Task: estimate the r2SCAN+U result for yttrium manganite (P6_3cm) (temperature: 300 K).
Answer: frequency below which heat is carried in 100 nm grains (50%) 86 cm-1 and frequency below which heat is carried in 100 nm grains (90%) 205 cm-1

Q: What does r²SCAN give for the 119Sn Mössbauer spectrum of SrMgAuSn2 (I-4m2)?
A: The isomer shift against CaSnO3 or SnO2 (Sn) is 1.91 mm/s, the quadrupole splitting (Sn) is 1.21 mm/s, the field gradient Vzz (Sn) is -14.3 ×10²¹ V/m² and the field gradient's asymmetry (Sn) is 0.34.

Task: estimate the r²SCAN result for K2MoO9P2 (C2/c) (temperature: 300 K).
Answer: frequency below which heat is carried in 100 nm grains (50%) 41 cm-1 and frequency below which heat is carried in 100 nm grains (90%) 247 cm-1

Task: estimate the r2SCAN+rVV10 result for PtTeBr2 (P-1).
Answer: energy above hull 3 meV/atom, cohesive energy 3.30 eV/atom, density 7.47 g/cm³ and formation energy with spin-orbit coupling -0.375 eV/atom

Q: What does r²SCAN give for Ti3Sc4O12 (P1) (remark: signs depend on the cell's orientation)?
A: The electrons' part of the Pockels coefficient (r11) is -0.91 pm/V, the electrons' part of the Pockels coefficient (r31) is -0.29 pm/V, the electrons' part of the Pockels coefficient (r21) is -0.35 pm/V, the electrons' part of the Pockels coefficient (r62) is -0.34 pm/V, the electrons' part of the Pockels coefficient (r12) is 0.24 pm/V and the electrons' part of the Pockels coefficient (r33) is 0.07 pm/V.

Task: estimate the PBEsol result for GaPtNi6 (P4/mmm).
Answer: net magnetic moment 0.40 μB/atom

Task: estimate the MS2 result for α-strontium metasilicate.
Answer: lattice constant a 12.347 Å, lattice constant b 7.151 Å, lattice constant c 10.883 Å and cell angle β 111.67 degrees
When SrSiO3 (C2/c) is measured, a = 12.305, b = 7.129, c = 10.861 Å (single crystal, single-crystal diffraction, on the paper's own axes).

Q: What does r2SCAN+rVV10 give for C8H8Cd2N16 (P21/c)?
A: The mean electron effective mass is 35.00 m_e.

Q: What does PBEsol give for ThNa2K2S4 (C2/m)?
A: The elastic Debye temperature is 226.1 K.

Task: estimate the r²SCAN result for CuP3O9 (P212121).
Answer: energy above hull 27 meV/atom, cohesive energy 4.96 eV/atom and density 3.43 g/cm³

Task: estimate the PBEsol result for Ti2PbB2 (P-6m2).
Answer: density 8.27 g/cm³, energy above competing phases 7 meV/atom and states at Fermi level 0.42 per eV per atom

Task: estimate the r²SCAN result for Ga2InIr2NiZr3 (Amm2).
Answer: nearest neighbours (Ni–Ga) 2.47 Å, nearest neighbours (Ni–In) 2.62 Å, nearest neighbours (Zr–Ni) 2.69 Å and nearest neighbours (Zr–Ir) 2.72 Å

Task: estimate the r2SCAN+rVV10 result for Pt(100) [Fm-3m] on BaWO4(001) [I4_1/a].
Answer: shortest distance across 2.16 Å and interface dipole 1.64 eV

Task: estimate the r²SCAN result for Au3P11 (Cm).
Answer: elastic constant (C46) -1.1 GPa

Task: estimate the PBEsol result for Al2GaN2As (P2_1).
Answer: shear modulus (Hill average) 73.39 GPa, Young's modulus (Hill average) 187.3 GPa, Poisson's ratio (Hill average) 0.276, Vickers hardness (empirical estimate) 11.08 GPa and longitudinal speed of sound in a polycrystal 7.219 km/s

Task: estimate the HSE06 with spin–orbit coupling result for hole transport in Ba2SiSe3S (P2_1/m).
Answer: Seebeck coefficient at 900 K (doping 1e+18 per cm³) 688 μV/K, Seebeck coefficient at 900 K (doping 1e+19 per cm³) 490 μV/K, Seebeck coefficient at 900 K (doping 1e+20 per cm³) 293 μV/K and Seebeck coefficient at 900 K (doping 1e+21 per cm³) 105 μV/K

Task: estimate the r²SCAN result for BaEu6H2Si3B6O26 (P6mm).
Answer: quadrupole coupling size (H) 0.276 MHz, highest NQR line (H) 0.207 MHz, field gradient Vzz (Si) 1.97 ×10²¹ V/m², field gradient's asymmetry (Si) 0.92, field gradient Vzz (B) 0.73 ×10²¹ V/m² and field gradient's asymmetry (B) 1

Task: estimate the r²SCAN result for W2Rh9Zn (P4/mmm).
Answer: nearest neighbours (W–Rh) 2.61 Å, nearest neighbours (Rh–Rh) 2.68 Å and nearest neighbours (Rh–Zn) 2.71 Å

Q: What does r2SCAN with spin–orbit coupling give for n-type carriers in Al6Sr4O12Te sodalite?
A: The highest power factor over relaxation time (300 K) is 2.5 ×10¹⁰ W/(m K² s), the highest power factor over relaxation time (600 K) is 7.0 ×10¹⁰ W/(m K² s) and the highest power factor over relaxation time (900 K) is 12 ×10¹⁰ W/(m K² s).

Q: What does HSE06 give for the barium hydroxybromide (100) surface (Pnma) (top layer H, then Ba, from the bulk band edges)?
A: The surface ionization energy is 5.92 eV.

Q: What does r2SCAN+rVV10 give for the 119Sn Mössbauer effect in Sn3LaS6 (P2_1/m)?
A: The mean isomer shift against CaSnO3 or SnO2 is 2.43 mm/s.

Task: estimate the r2SCAN+rVV10 result for Ta2AgS4 (P3m1).
Answer: width of hyperbolic range 0.44 eV and mean interband ε2 from 800 to 2500 nm 1.0

Task: estimate the r2SCAN+rVV10 with HSE06 band edges result for AcOBr(001) [P4/nmm] with a Te(10-10) [P3_121] overlayer.
Answer: valence offset (film less substrate) 2.77 eV and conduction offset (film less substrate) -2.01 eV

Task: estimate the HSE06+D3 result for AlGaSb2 (I-42d).
Answer: theoretical band gap 1.50 eV

Task: estimate the r²SCAN result for Al5Fe2Zr4 (P2/m).
Answer: magnetisation 0.17 T and spin polarisation at Fermi level 13 %

Task: estimate the r2SCAN with HSE06 band edges result for the Vac(La) defect in Ta3LaO9 (P2_1/m) (remark: By its imaginary polar vibration the perfect crystal would distort at 0 K, and these numbers are for the undistorted form).
Answer: transition level above valence band (-2/-3) 1.10 eV and transition level below conduction band (-2/-3) 3.56 eV

Task: estimate the r2SCAN+rVV10 result for Ir in dilute solid solution in Bi2In2Y5 (Cmce) (remark: it replaces In; with a chemical potential of -1.31 eV for the replaced atom).
Answer: heat of solution from its element -1.88 eV

Q: What does PET-OMAD-S (machine-learned potential) give for AlCu3CdMg (P6_3mc)?
A: The lowest optical phonon at the zone centre (negative if imaginary) is 83.16 cm⁻¹.

Q: What does r2SCAN+rVV10 give for TiSmCsS4 (P2_1/m)?
A: The electron mass (along b) is 1.0 m_e, the electron mass (at 18° from a) is 5.3 m_e and the electron mass (at 18° from the normal to the ab plane) is 6.3 m_e.

Q: What does r²SCAN give for the Ti3Ca24GeO32 (100) surface (Pm-3m)?
A: The surface energy is 0.71 J/m2.

Task: estimate the r²SCAN result for TiMnIr2 (Fm-3m).
Answer: formation energy -0.78 eV/atom

Q: What does HSE06 give for AGGS (I-4)?
A: The theoretical band gap is 3.07 eV.
Experimentally, AgGaGeS4 (Fdd2) has a band gap of 2.95 eV.